At the DFT (r2SCAN) level, CsS₆Ta₂W in P6₃/mcm shows a heat of formation of -1.29 eV/atom. According to DFT (r2SCAN), Th(SeO3)(SeO4) in P21/c has a number of electrons in occupied 6d states per Th atom of 1.3, a Th 6d-band center vs. VBM (occupied states) of -3.62 eV, a number of electrons in occupied 5f states per Th atom of 0.5, a Th 5f-band center vs. VBM (occupied states) of -2.21 eV, a number of electrons in occupied 4p states per Se atom of 1.7 and a Se 4p-band center vs. VBM (occupied states) of -4.86 eV. At the DFT (r2SCAN) level, hexagonal Y$_2$ScZrO$_5$N in No. 187 shows a calculated density of 4.91 g/cm^3, an E$_{hull}$ (compound itself excluded from the hull) of 32 meV/atom and a cohesive energy of 7.18 eV/atom. At the DFT (r2SCAN) level, La2Y2Ag in I4/mmm shows a logarithmic derivative of the magnetic moment with respect to volume of 0.53 and a bulk modulus of 39.6 GPa. At the r2SCAN+rVV10 level, Ba2InTiS5 in Cmc21 shows a one-dimensional r.m.s. amplitude of vibration of barium atoms at 298 K of 0.100 Å, a one-dimensional r.m.s. amplitude of vibration of indium atoms at 298 K of 0.105 Å, a one-dimensional r.m.s. amplitude of vibration of titanium atoms at 298 K of 0.096 Å and a one-dimensional r.m.s. amplitude of vibration of sulfur atoms at 298 K of 0.104 Å. According to DFT (r2SCAN), tetragonal Ba$_3$Sn$_2$ in No. 96 has an effective mass of electrons in the (001) plane of 1.3 m_0 and a conduction-band effective mass along c of 1.5 m_0. At the DFT (r2SCAN) level, Ti2Pt2AlSb in I-42d shows a frequency of the most intense Raman mode of 253 cm⁻¹, an area fraction of the most intense Raman line in per cent of 33, a scattering efficiency of the strongest Raman line of 5700 ×10⁻⁹ per cm per sr, a total Raman scattering efficiency of 17000 ×10⁻⁹ per cm per sr and an average electronic dielectric constant of 18.26. At the r2SCAN+rVV10 level, cubic Nb$_2$CrMn in No. 225 (remark: doubtful: it includes the strain energy of another functional's geometry) shows a heat of formation of 0.09 eV/atom. According to DFT (r2SCAN), rhombohedral ordered Cd$_{0.75}$Mg$_{0.25}$Se$_{0.5}$S$_{0.5}$ in No. 160 (m/n superlattice, m = 2, n = 2) has a harmonic mean of the directional hole effective masses of 0.414 m_0. According to DFT (r2SCAN), orthorhombic WMoNiRu in No. 47 has a shear modulus G of 127 GPa, a modulus of elasticity in tension of 332 GPa, a transverse contraction ratio of 0.31, a calculated density of 13.2 g/cm^3, a bulk modulus of 292 GPa and a universal anisotropy of 1.7. At the TPSS level, trigonal CaLaIr in No. 156 (at the lattice parameters of SrLaIr) shows a DOS near E$_F$ (about ±0.2 eV) of 0.519 states/eV per atom and a mean Fermi velocity ⟨v$_F$⟩ of 3.128 10⁵ m/s. At the DFT (r2SCAN) level, cubic SrAuAl in No. 198 shows a color coordinate L* of 81, a colour parameter a* of 0.00, a b* of 3 and a C* of 3. At the rVV10 level, Ti2Ge in P-62m (remark: doubtful: it includes the strain energy of another functional's geometry) shows a heat of formation of -0.54 eV/atom. According to hybrid DFT (HSE06), Si in Ia-3 (+2.4% uniaxial strain along [001]) has an atomic volume of 18.4 Å^3/atom. In the lab, unstrained Si (Ia-3) shows a volume of 18.26 Å³/atom (diffraction). At the DFT (r2SCAN) level, HfZr2O6 in Pca21 shows a shear modulus G of 111 GPa and a modulus of elasticity in tension of 282 GPa. At the r2SCAN+D3(BJ)+SOC level, TaNbSe in P4mm (P4mm order with 27% unlike pairs) (remark: doubtful: it includes the strain energy of another functional's geometry) shows a ΔE relative to the P4mm ordered structure (54% unlike pairs) of 0.794 meV/atom.